crystal  symmetry  system  measured  method  remark  result
ZrPt2Zn  P4/mmm  -  -  hybrid DFT (HSE06)  -  B0 186 GPa
VNi14Ga  P4/mmm  -  -  DFT (r2SCAN)  -  E_form -0.10 eV/atom
Y8P3Te4Se  R-3m  -  -  r²SCAN+rVV10  -  colour parameter L* 57; CIELAB a* (+ red, − green) 0.00; b* (CIELAB color) 0.00; C* (CIELAB color) 0.00
In0.4375Al0.375Ga0.1875As/AlAs1−xPx (x = 0.1875) heterojunction, strained to GaAs (001)  -  -  -  HSE06 + SOC  -  conduction band offset (AlAs0.8125P0.1875 relative to In0.4375Al0.375Ga0.1875As) 0.0260 eV; valence band offset (In0.4375Al0.375Ga0.1875As relative to AlAs0.8125P0.1875) 0.587 eV; computed energy gap of In0.4375Al0.375Ga0.1875As 1.35 eV; computed energy gap of AlAs0.8125P0.1875 1.96 eV
MgTe/Cd0.6875Mg0.3125Te on CdTe(001)  -  -  -  HSE06 + SOC  -  conduction band offset (Cd0.6875Mg0.3125Te relative to MgTe) -0.734 eV; valence band offset (MgTe relative to Cd0.6875Mg0.3125Te) -0.475 eV; computed energy gap of MgTe 2.935 eV; computed energy gap of Cd0.6875Mg0.3125Te 1.725 eV
MgNiSi  P4/nmm  -  -  DFT (r2SCAN)  -  volume 14.9 A^3/atom
Sr2NiPt  R3m  -  -  r²SCAN+rVV10  -  computed Eg^SOC 0.00 eV
Bi2WO6  Cmc21  -  Bi2WO6 (Pca21): density = 9.5 g/cm³, formation enthalpy = -1.659 eV/atom (oxide-melt solution calorimetry)  DFT (r2SCAN)  -  E above hull 6 meV per atom; cohesive energy Ec 5.12 eV/atom; density ρ 9.43 g cm⁻³; E_form (SOC) -1.727 eV/atom
Mg2CdZnTe4  P-4m2  -  -  DFT-PBEsol  without LO-TO splitting  top zone-centre optical mode 288 cm^-1
NaUVO6  P21/c  -  -  DFT (r2SCAN)  -  conduction-band effective mass along b 3.5 m0; me*[001] 7.0 m0
Ba2RhGa  R3m  -  -  r²SCAN+rVV10  -  ratio of absorption cross-section to particle volume for a small sphere suspended in water at wavelengths of 400 to 700 nm 27 μm²/μm³; ratio of absorption cross-section to particle volume for a small sphere suspended in water at wavelengths of 700 to 1350 nm 8.3 μm²/μm³
Hf2VGa2  P4/mbm  -  -  DFT (r2SCAN)  -  density of states at the Fermi energy including spin-orbit interaction 0.32 per eV per atom
Be4SO3  Amm2  ε_biax = +2% in the (001) plane, all other strains zero  -  DFT (r2SCAN)  without LO-TO splitting  top zone-centre optical mode 882 cm^-1
Au (111) on Mo2C (111)  -  -  -  r²SCAN+rVV10  -  reversible work per unit area to separate the interface into two free surfaces 2.84 J/m2; work of adhesion (limited to the metal's work of cohesion) 2.45 J/m2; Young contact angle θY 0 deg; interface distance d_int 1.67 Å
CsKSiSeS2  C2/m  -  -  r²SCAN+rVV10  -  E above hull 2 meV per atom; cohesive energy Ec 3.84 eV/atom; density ρ 3.11 g cm⁻³
Ti3Ir4In  P4/mmm  -  -  DFT (r2SCAN)  -  G-modulus 99.7 GPa; Young's modulus of elasticity 262 GPa; Poisson's ratio ν 0.31; density ρ 13.9 g cm⁻³; B 234 GPa; A^U 0.47
RuRh6Pt5  Immm  -  -  DFT (r2SCAN)  -  partial DOS of Ru 4d states at EF per eV and Ru atom 1.59; partial DOS of Rh 4d states at EF per eV and Rh atom 1.52; partial DOS of Pt 5d states at EF per eV and Pt atom 1.12
Y2CBr2  P-3m1  -  -  r²SCAN+rVV10  -  computed band gap energy Eg of the free-standing monolayer 1.18 eV; computed smallest direct gap of the isolated layer 1.22 eV
RbK2LaCl6  R3  -  -  HSE06+BSE  doubtful  Eb (lowest direct exciton) 2.358 eV; EX (lowest bright state) 5.140 eV; refractive index n at 589 nm with electron-hole interaction 1.688
Sn2TeSe6  C2/m  vacancy on the tin sublattice, under the most favorable growth conditions for the defect  -  r²SCAN+rVV10 with HSE06 band edges  -  charge-state +2 formation energy (EF at the VB maximum) 1.53 eV; charge-state +1 formation energy (EF at the VB maximum) 1.96 eV; charge-state 0 formation energy (EF at the VB maximum) 1.16 eV; charge-state -1 formation energy (EF at the VB maximum) 2.33 eV; charge-state -2 formation energy (EF at the VB maximum) 2.83 eV; charge-state -3 formation energy (EF at the VB maximum) 3.85 eV
Y2Rh4In3  Cmce  -  -  DFT (r2SCAN)  -  E_form -0.70 eV/atom
InSn2S4  Cmmm  -  -  DFT (r2SCAN)  -  number of electrons in occupied 3p states per S atom 4.6; centroid of the occupied S 3p PDOS (EF = 0) -3.28 eV
Ca5Ta4O15  P-3m1  hole carriers  -  r²SCAN + SOC  -  S (600 K, doping 1e+18 cm⁻³) 706 μV K⁻¹; S (600 K, doping 1e+19 cm⁻³) 508 μV K⁻¹; S (600 K, doping 1e+20 cm⁻³) 316 μV K⁻¹; S (600 K, doping 1e+21 cm⁻³) 164 μV K⁻¹
Zn3BeS4  I-42m  -  -  DFT (r2SCAN)  -  root mean square atomic displacement (Zn, ∥ c, 298 K) 0.096 Å; 298 K rms displacement ⟨u_⊥c²⟩^(1/2) of zinc atoms 0.096 Å; root mean square atomic displacement (Be, ∥ c, 298 K) 0.093 Å; 298 K rms displacement ⟨u_⊥c²⟩^(1/2) of beryllium atoms 0.094 Å; root mean square atomic displacement (S, ∥ c, 298 K) 0.082 Å; 298 K rms displacement ⟨u_⊥c²⟩^(1/2) of sulfur atoms 0.083 Å